{"formula": "1L-PdSe2/Cd(10-10) interface", "xc": "r2SCAN+rVV10", "change in vacuum level upon adsorption of the 2D material [eV]": 0.420}
{"formula": "tetragonal PrTeCl", "sg": "P4/nmm", "xc": "r2SCAN+rVV10", "Pr–Cl nearest-neighbor distance [Å]": 2.99, "Pr–Te nearest-neighbor distance [Å]": 3.27}
{"formula": "hexagonal TiB2 (titanium diboride)", "sg": "P6/mmm", "case": "cell parameters taken from CrB2", "xc": "HSE06", "C33 [GPa]": 603.8, "C44 [GPa]": 336.1, "VRH Poisson's ratio": 0.133, "longitudinal sound velocity vl (polycrystalline) [km/s]": 12.61, "polycrystalline transverse sound velocity [km/s]": 8.205, "elastic Debye temperature θD [K]": 1342, "expt.": "unstrained TiB2 (P6/mmm): C33 440 GPa (single crystal), C44 262.6 GPa (single crystal, 300 K), Poisson's ratio 0.11 (ceramic, hot pressed), longitudinal speed of sound 11.3 km/s (ceramic, average over several tests, plate impact tests), transverse speed of sound 7431 m/s, or 7.431 km/s (ceramic), Debye temperature 820 K (calorimetric, low temperature, acoustic modes only convention, low-temperature heat capacity)"}
{"formula": "tetragonal CeCoSb2", "sg": "P4/nmm", "xc": "r²SCAN", "free-carrier plasma energy without interband screening [eV]": 3.52, "minimum unscreened ħω_p over polarizations [eV]": 1.46, "lowest plasmon frequency [eV]": 15.60, "−ε′/ε″ (633 nm)": 0.26, "absorptance averaged over the solar spectrum in the opaque limit [%]": 44, "T_lum (film thickness 10 nm) [%]": 34}
{"formula": "cubic ZrRuPtIn", "sg": "F-43m", "xc": "r²SCAN", "average volume per atom [A^3/atom]": 17.4}
{"formula": "tetragonal YRhPt2", "sg": "P4/mmm", "xc": "r²SCAN", "plasma frequency [eV]": 5.51, "Fermi velocity vF (rms) [×10⁵ m/s]": 4.56, "bulk resistivity × electron mean free path [×10⁻¹⁶ Ω m²]": 8.05, "ωp,min [eV]": 5.40, "maximum plasma frequency [eV]": 5.56, "figure of merit ρλ along the optimal transport axis [×10⁻¹⁶ Ω m²]": 7.85}
{"formula": "Ru(0001) on TaC(001)", "xc": "r2SCAN+rVV10", "interfacial cleavage energy [J m-2]": 3.94, "adhesion energy Wad (capped at twice the metal's surface energy) [J m-2]": 3.94, "contact angle [°]": 77.6, "metal–substrate distance [Å]": 2.18}
{"formula": "monoclinic ZrMo2SnSe8", "sg": "P2/m", "case": "P = 4 GPa", "xc": "r²SCAN", "average DOS within approximately ±0.4 eV of the Fermi level [states/eV per atom]": 0.364}
{"formula": "ZrFe4Si2", "sg": "Pnnm", "xc": "r²SCAN", "d(log moment)/d(log volume)": 1.07, "K [GPa]": 149}
{"formula": "triclinic BiMnNbO5", "sg": "P-1", "xc": "r2SCAN+U", "magnitude of the Mn spin magnetic moment with spin-orbit coupling [μB]": 4.19}
{"formula": "tetragonal Zr2TiNbO", "sg": "P4/mmm", "xc": "r²SCAN", "zz component of the Zr electric-field-gradient tensor in its principal axis system [×10²¹ V/m²]": 3.25, "ηQ(Zr)": 0.66, "magnitude of the Zr quadrupole coupling constant [MHz]": 13.8, "highest ν_NQR(Zr) [MHz]": 3.88, "zz component of the Ti electric-field-gradient tensor in its principal axis system [×10²¹ V/m²]": -3.32, "ηQ(Ti)": 0.00}
{"formula": "YbTaO4", "sg": "I41/amd", "xc": "mBJ", "remark": "4f levels left out", "hole effective mass (harmonic mean over directions) [m0]": 1.843}
{"formula": "orthorhombic BaSr2Pt", "sg": "Cmcm", "xc": "r2SCAN+rVV10", "absorption cross section per unit volume of a small sphere in water from 400 to 700 nm [μm²/μm³]": 38, "absorption cross section per unit volume of a small sphere in water from 700 to 1350 nm [μm²/μm³]": 8.1}
{"formula": "orthorhombic Ba2CuH4Cl", "sg": "Ama2", "xc": "r²SCAN", "theoretical energy band gap [eV]": 2.09}
{"formula": "rhombohedral SrTiF6 (strontium fluorotitanate)", "sg": "R-3m", "case": "(0001) in-plane biaxial strain of -0.75%", "xc": "HISS", "theoretical Eg^dir [eV]": 7.688}
{"formula": "TbAl3(BO3)4", "sg": "R32", "case": "at 300 K", "xc": "r²SCAN", "intragrain lattice thermal conductivity along a for a grain size of 100 nm [W/(m K)]": 7.8, "b-axis lattice thermal conductivity of a single 100 nm grain [W/(m K)]": 7.8, "intragranular κ_lat along the c axis (grain size 100 nm) [W/(m K)]": 7.4}
{"formula": "monoclinic Ag2SiSe3", "sg": "P21/c", "case": "Si interstitial", "xc": "r2SCAN with HSE06 band edges", "remark": "further charges may be stable", "charge-state transition level (2+/0) referenced to the VBM [eV]": 0.58, "charge-state transition level (2+/0) under the CBM [eV]": 1.10, "charge-state transition level (0/1−) referenced to the VBM [eV]": 1.46, "charge-state transition level (0/1−) under the CBM [eV]": 0.22}
{"formula": "C18H18ClFeN", "sg": "P-1", "case": "neutral H vacancy, site 2i at 0.25 0.16 0.52, H-rich", "xc": "r2SCAN+rVV10", "unrelaxed formation energy E_f [eV]": 2.03, "change in total magnetic moment [μB]": 1}
{"formula": "cubic Y4RuIn", "sg": "F-43m", "xc": "r²SCAN", "magnetic moment [Bohr magnetons per atom]": 0.00}
{"formula": "orthorhombic Mg3Y6Al2In", "sg": "Immm", "xc": "rev-vdW-DF2", "average DOS within approximately ±0.4 eV of the Fermi level [states/eV per atom]": 0.653}
{"formula": "orthorhombic Sc3RuRh2Si3", "sg": "Amm2", "xc": "r²SCAN", "average Bader charge of Sc [e]": 1.59, "average Bader charge of Ru [e]": -0.94, "average Bader charge of Rh [e]": -1.06, "average Bader charge of Si [e]": -0.57}
{"formula": "tetragonal La2Fe2O3S2", "sg": "I4/mmm", "case": "AFM, alternating (101) planes", "xc": "HSE06", "magnetic moment [Bohr magnetons per atom]": 0.00}
{"formula": "P2O5(100)/GeAsSe(001) heterojunction", "xc": "r2SCAN+rVV10 with HSE06 band edges", "valence band offset (P2O5 relative to GeAsSe) [eV]": -4.73, "conduction band offset (P2O5 relative to GeAsSe) [eV]": 0.60}
{"formula": "orthorhombic Ga4PAsSb2", "sg": "Pmm2", "case": "+0.75% axial strain in the [010] direction", "xc": "HSE06", "theoretical energy band gap [eV]": 0.66}
{"formula": "ZrS2O6", "sg": "P-3m1", "xc": "HSE06+D3", "remark": "doubtful: it relaxed to a cell whose proportions differ from the given one's by over 8%", "theoretical energy band gap [eV]": 5.10}
{"formula": "amorphous Si67La33 oxide", "xc": "r2SCAN+rVV10", "remark": "a learned potential made the glass", "minimum thermal conductivity at 300 K (Cahill-Pohl model) [W/(m K)]": 0.89, "high-temperature limit of the Cahill-Pohl minimum thermal conductivity [W/(m K)]": 0.98, "speed of sound (longitudinal) [km/s]": 4.89, "S-wave velocity [km/s]": 2.70}
{"formula": "cubic AgTeF6", "sg": "Fm-3m", "xc": "r²SCAN", "formation enthalpy [eV atom⁻¹]": -1.87}
{"formula": "tetragonal LaRu2Ge2", "sg": "I4/mmm", "xc": "r²SCAN", "bulk elastic modulus [GPa]": 124}
{"formula": "Pt3Sn(111) on CaSnO3(001)", "xc": "r2SCAN+rVV10", "remark": "this method failed a lab check: a work of adhesion's change between two substrates", "interfacial cleavage energy [J m-2]": 1.37, "adhesion energy Wad (capped at twice the metal's surface energy) [J m-2]": 1.37, "contact angle [°]": 102}
{"formula": "Sr2MgGe2O7 melilite", "case": "Ge-site Sb", "xc": "r2SCAN with HSE06 band edges", "charge-state transition level (1+/0) referenced to the VBM [eV]": 3.42, "charge-state transition level (1+/0) under the CBM [eV]": 2.07, "charge-state transition level (0/1−) referenced to the VBM [eV]": 3.93, "charge-state transition level (0/1−) under the CBM [eV]": 1.56}
{"formula": "monoclinic In6TeS2Se3", "sg": "Cm", "case": "neutral Te-on-S antisite defect (site 2 of 2), supercell size: 36 atoms", "xc": "LDA", "theoretical largest energy gap near the Fermi level [eV]": 0.320, "theoretical E_gap (HOMO-LUMO) [eV]": 0.320}
{"formula": "h-BN", "sg": "P63/mmc", "case": "B on N's site next to Be on B's site", "xc": "HSE06", "remark": "B_N–Be_B(+1) may not be converged", "total magnetic moment in charge state +1 [μB]": 0}